r2SCAN run on YSc(AsO₄)₂ [I4̄m2] finished: dE_g/dP = 37.0 meV/GPa, calculated band-gap deformation potential dE_g/d ln V = -5.32 eV, calculated volume deformation potential of the minimum direct band gap = -5.29 eV, bulk modulus of elasticity = 144 GPa
r2SCAN run on La3AlTiS7 [P63] finished: dE_g/dP = -14.3 meV/GPa, calculated band-gap deformation potential dE_g/d ln V = 0.85 eV, calculated volume deformation potential of the minimum direct band gap = 0.72 eV, fractional change in magnetic moment per fractional change in volume = 0.05, bulk modulus of elasticity = 59.3 GPa
r2SCAN+rVV10 run on BaAg₂GeTeSe₃ [P1] finished: dE_g/dP = -75.4 meV/GPa, calculated band-gap deformation potential dE_g/d ln V = 2.37 eV, calculated volume deformation potential of the minimum direct band gap = 2.37 eV, bulk modulus of elasticity = 31.5 GPa
r2SCAN+rVV10 run on KNdTe4 [P4/nbm] (remark: 4f levels left out) finished: dE_g/dP = -20.4 meV/GPa, calculated band-gap deformation potential dE_g/d ln V = 0.56 eV, calculated volume deformation potential of the minimum direct band gap = 1.46 eV, bulk modulus of elasticity = 27.3 GPa
r2SCAN+U run on Ba₅Y₈Ni₄O₂₁ [I4/m] finished: dE_g/dP = -17.4 meV/GPa, calculated band-gap deformation potential dE_g/d ln V = 2.32 eV, calculated volume deformation potential of the minimum direct band gap = 2.21 eV, fractional change in magnetic moment per fractional change in volume = 0.01, bulk modulus of elasticity = 133 GPa
r2SCAN run on KBaRhH₆ [F4̄3m] finished: dE_g/dP = 16.0 meV/GPa, calculated band-gap deformation potential dE_g/d ln V = -0.52 eV, calculated volume deformation potential of the minimum direct band gap = -0.83 eV, bulk modulus of elasticity = 32.5 GPa
r2SCAN+rVV10 run on Ba₃InBi₃ [Cmce] finished: dE_g/dP = -46.7 meV/GPa, calculated band-gap deformation potential dE_g/d ln V = 1.41 eV, calculated volume deformation potential of the minimum direct band gap = 1.41 eV, bulk modulus of elasticity = 30.2 GPa
r2SCAN run on YCu2ScO2Se2 [P4mm] finished: dE_g/dP = 41.4 meV/GPa, calculated band-gap deformation potential dE_g/d ln V = -3.82 eV, calculated volume deformation potential of the minimum direct band gap = -4.56 eV, bulk modulus of elasticity = 92.3 GPa
r2SCAN run on Ag₂MgGeS₄ [I4̄] finished: dE_g/dP = 39.7 meV/GPa, calculated band-gap deformation potential dE_g/d ln V = -2.41 eV, calculated volume deformation potential of the minimum direct band gap = -2.41 eV, bulk modulus of elasticity = 60.7 GPa
r2SCAN run on Na₂ZrMo₃O₁₂ [C2/c] finished: dE_g/dP = -32.5 meV/GPa, calculated band-gap deformation potential dE_g/d ln V = 1.74 eV, bulk modulus of elasticity = 53.4 GPa
r2SCAN run on B8 BeSe finished: dE_g/dP = -9.0 meV/GPa, calculated band-gap deformation potential dE_g/d ln V = 0.83 eV, calculated volume deformation potential of the minimum direct band gap = -1.70 eV, bulk modulus of elasticity = 92.5 GPa; vs lab value: BeSe (zinc blende (B3), F-43m): bulk modulus 92.2 GPa (powder, 300 K)
r2SCAN run on MgHfO3 [Cmcm] finished: dE_g/dP = 21.3 meV/GPa, calculated band-gap deformation potential dE_g/d ln V = -3.86 eV, calculated volume deformation potential of the minimum direct band gap = -3.86 eV, bulk modulus of elasticity = 181 GPa